zirconium(IV) sulfide [P6_3mc]
functional: rSCAN
calculated smallest direct gap: 2.020 eV

Mg2Cd3Se5 [Cmc2_1], temperature: 300
functional: Boltzmann equation in r2SCAN
mean lattice thermal conductivity in r2SCAN at 300 K: 3.7 W/(m K)
lattice thermal conductivity in its worst direction at 300 K by the Boltzmann equation in r2SCAN: 3.20 W/(m K)
ratio of the best direction's lattice thermal conductivity to the worst's at 300 K by the Boltzmann equation in r2SCAN: 1.40
mean width of the phonons, as a share of their frequency, at 300 K by the Boltzmann equation in r2SCAN: 1.57 %
share of the lattice thermal conductivity that is tunnelling between modes at 300 K by the Boltzmann equation in r2SCAN: 3.62 %

α-MoB (001) on top of orthorhombic SiS2 (010)
functional: r2SCAN+rVV10
shortest distance across: 2.04 Å
interface dipole: 0.09 eV

Mg4Ga [Imma]
functional: DFT-r2SCAN
width of hyperbolic range: 0.00 eV
mean interband ε2 from 800 to 2500 nm: 75

Cu4Ti7S16 [R3m]
functional: DFT-r2SCAN
nearest neighbours (Cu–S): 2.23 Å
nearest neighbours (Ti–S): 2.36 Å

Au5Ga2Sb2 [P-1]
functional: DFT-r2SCAN
states at Fermi level with spin-orbit coupling: 0.35 per eV per atom

TaTiRu6 [P4/mmm]
functional: PET-OMAD-S (machine-learned potential)
lowest optical phonon at the zone centre (negative if imaginary): 112.6 cm⁻¹

MgAlB4 [Immm]
functional: DFT-r2SCAN
states at the Fermi level per eV per atom of its element (Al 3p): 0.060
states at the Fermi level per eV per atom of its element (B 2p): 0.14

Ta3MoCr8 [P3m1]
functional: DFT-r2SCAN
plasma frequency: 2.82 eV
rms Fermi velocity: 2.07 ×10⁵ m/s
resistivity times mean free path: 13.6 ×10⁻¹⁶ Ω m²
lowest plasma frequency: 2.79 eV
highest plasma frequency: 2.87 eV
resistivity times mean free path along best axis: 12.6 ×10⁻¹⁶ Ω m²

BaSrTi2N4 [P4mm]
functional: DFT-r2SCAN
field gradient Vzz (Ba): 10.8 ×10²¹ V/m²
field gradient's asymmetry (Ba): 0.00
quadrupole coupling size (Ba): 61.6 MHz
highest NQR line (Ba): 30.8 MHz
field gradient Vzz (Sr): 6.53 ×10²¹ V/m²
field gradient's asymmetry (Sr): 0.00

ScZrCo2Si2 [P-62m]
functional: DFT-r2SCAN
shear modulus: 92 GPa
Young's modulus: 226 GPa

β-W (110) on top of fcc Au (110)
functional: r2SCAN+rVV10
work of separation: 4.26 J/m²
shortest distance across: 2.67 Å
contact potential: -0.908 eV

fcc Au (110) on top of monoclinic HgCdO2 (11-1)
functional: r2SCAN+rVV10
remark: this method failed a lab check: work of separation
work of separation: 1.03 J/m²

amorphous Bi0.58Nb0.35Ti0.07O1.88
functional: r2SCAN+rVV10
remark: a learned potential made the glass
Cahill-Pohl minimum thermal conductivity at 300 K: 0.60 W/(m K)
Cahill-Pohl minimum thermal conductivity at high temperature: 0.62 W/(m K)
longitudinal speed of sound: 3.33 km/s
transverse speed of sound: 1.79 km/s

Nb12IrPt3 [Pmmm]
functional: DFT-r2SCAN
mean Bader basin volume (Nb): 15.1 Å³
mean Bader basin volume (Ir): 23.7 Å³
mean Bader basin volume (Pt): 23.4 Å³

Ca3La2Pt4 [P2_1/c]
functional: DFT-r2SCAN
field gradient Vzz (La): 1.13 ×10²¹ V/m²
quadrupole coupling size (La): 5.63 MHz
highest NQR line (La): 1.20 MHz

boron carbide [Cm], vacant C site (VC), site 2a at 0.2 0 0.99, in the growth that favours it most
functional: r2SCAN with HSE06 band edges
formation energy with Fermi level at valence band top (charge +2): 2.97 eV
formation energy with Fermi level at valence band top (charge +1): 3.33 eV
formation energy with Fermi level at valence band top (charge -1): 3.98 eV
formation energy with Fermi level at valence band top (charge -2): 4.51 eV
formation energy with Fermi level at valence band top (charge -3): 8.79 eV

AgZn2AlO4 [I-42m]
functional: DFT-r2SCAN
isochoric specific heat at 298 K: 0.468 J/(g K)

MgCd3SeTe3 [P3m1], -0.75% uniaxial strain along [11-20]
functional: DFT-r2SCAN
volume: 33.2 Å³ per atom

SrGa2Se2S2 [Cccm], at 600 K
functional: r2SCAN+rVV10
frequency below which heat is carried in 100 nm grains (50%): 50 cm-1
frequency below which heat is carried in 100 nm grains (90%): 160 cm-1

Ag3Tl2BiO6 [C2/m]
functional: r2SCAN+D4
energy of formation: -0.67 eV per atom

ScInSe3 [Cmc21]
functional: r2SCAN+rVV10
remark: without LO-TO splitting
top optical phonon: 279 cm⁻¹

Ba2Pt3AuGa4 [P-4m2]
functional: DFT-r2SCAN
field gradient Vzz (Ba): 0.72 ×10²¹ V/m²
quadrupole coupling size (Ba): 4.11 MHz
highest NQR line (Ba): 2.08 MHz

CeB2 [P6/mmm]
functional: DFT-r2SCAN
volume: 12.3 Å³ per atom

Pt4BiP [C2/m]
functional: DFT-HSE06
calculated band gap: 0.00 eV

tri-alpha-PbO2-type zinc tantalate, neutral vacant Ta site (VTa), site 4c at 0 0.44 0.25, Ta-rich
functional: DFT-r2SCAN
defect formation energy: 15.51 eV

K(HF)2(AsF6) [C2/m]
functional: DFT-r2SCAN
volume: 13.7 Å³ per atom

Ce3Ni13B2 [P6/mmm]
functional: DFT-r2SCAN
field gradient Vzz (B): -0.53 ×10²¹ V/m²
field gradient's asymmetry (B): 0.00
quadrupole coupling size (B): 0.524 MHz
highest NQR line (B): 0.262 MHz

strontium ferrate(IV) [C222_1]
functional: r2SCAN+U
net moment: 0.00 μB per atom
expt.: SrFeO3 (Pm-3m): saturation moment per atom 0.7 μB (in a saturating field, 4 K, pulsed-field magnetization along [111])

LaNiRuP2 [I-4m2]
functional: DFT-r2SCAN
elastic constant (C11): 199 GPa
elastic constant (C12): 73.8 GPa
elastic constant (C13): 97.8 GPa
elastic constant (C33): 137 GPa
elastic constant (C44): 36.8 GPa
elastic constant (C66): 63.8 GPa

CaZrP2 [R3m], (11-20) face, 3.8 Å film
functional: DFT-r2SCAN
calculated band gap: 0.95 eV

Ta2Co3Ru3 [Pmmm]
functional: DFT-r2SCAN
calculated band gap with spin-orbit coupling: 0.00 eV